Calculated properties

crystal	space group	case	method	remark	result	observed
TaVCo$_3$Cu	#160	-	DFT-PBEsol	without LO-TO splitting	maximum zone-center phonon frequency (no LO-TO splitting) 429 cm⁻¹	-
C13H11BrO5	P-1	-	r²SCAN+rVV10	-	shortest C–H distance 1.08 Å; shortest C–O distance 1.21 Å; shortest C–C bond length 1.35 Å; shortest C–Br distance 1.90 Å	-
Ni9AlSb2	P4/mmm	-	DFT-r2SCAN	-	shortest Ni–Al distance 2.50 Å; shortest Ni–Ni bond length 2.50 Å; shortest Ni–Sb distance 2.58 Å	-
Pt$_2$HfGa	#194	-	DFT-r2SCAN	-	ε$_2$^inter(3 eV) 13; ε$_2$^inter(5 eV) 9.8	-
Cd$_2$Ge$_2$As$_3$N	#5	-	DFT-r2SCAN	-	average volume per atom 21.6 A^3/atom	-
NiAl(110) on MgF2(101) (rutile structure)	-	-	r²SCAN+rVV10	-	interfacial distance 2.15 Å	-
AgGa$_5$S$_8$	#111	-	DFT-r2SCAN	-	E$_f$ -0.76 eV/atom	-
calcium pyrotantalate (Ca$_2$Ta$_2$O$_7$)	#12	substitutional tungsten impurity at the tantalum site ($\mathrm{W_{Ta}}$)	r²SCAN with HSE06 band edges	-	number of unpaired electrons in the +1 charge state 0.00; number of unpaired electrons in the 0 charge state 1; number of unpaired electrons in the -1 charge state 0.00; number of unpaired electrons in the -2 charge state 1	-
dicobalt boride (Co$_2$B)	#62	-	DFT-r2SCAN	-	average volume per atom 8.7 A^3/atom	Co2B (I4/mcm): volume = 8.85 Å³/atom (diffraction)
AuBiOSe	#129	-	rVV10	doubtful: the gap is so narrow that the bands may be crossed or inverted	calculated E$_{gap}$ 0.06 eV	-
AgScF4	P21/c	-	DFT-r2SCAN	-	shortest Sc–F distance 1.97 Å; shortest Ag–F distance 2.30 Å	-
Y2ScIn	P4/mmm	-	DFT-r2SCAN	-	average interband dielectric loss factor ε″ over the 800–2500 nm band 35	-
In$_4$NP$_3$	#38	substitutional germanium impurity at the indium site ($\mathrm{Ge_{In}}$) (next to 4 P), 1 in 16	r²SCAN+D3(BJ)	doubtful: it includes the strain energy of another functional's geometry	substitutional energy -0.17 eV	-
RhOSe	#216	-	r²SCAN+rVV10	-	largest local moment 0.22 μ_B; magnetization 0.00 T; Fermi-level spin polarization magnitude 0.00 %	-
inverse spinel magnesium indate	#74	-	DFT-HSE06	-	calculated direct band gap 3.01 eV	-
Pt$_6$Zn$_8$Ga	#148	-	DFT-r2SCAN	-	density of states at the Fermi level with spin-orbit coupling 0.35 per eV per atom	-